Computed values

According to r2SCAN, KVS2 [Pna21] has a mean atomic volume of 26 Å^3/atom. At the r2SCAN level, CaPd₃Ge₂ [Imma] shows a mean atomic volume of 18 Å^3/atom. In experiments on unstrained GeTe (Fm-3m), the volume is 27.16 Å³/atom (diffraction). At the PBEsol level, alpha-GeTe (uniaxially strained by -1% along [11̄00]) shows a mean atomic volume of 26 Å^3/atom. According to PBE, YTi₂Ge [Cmcm] has a mean atomic volume of 20 Å^3/atom.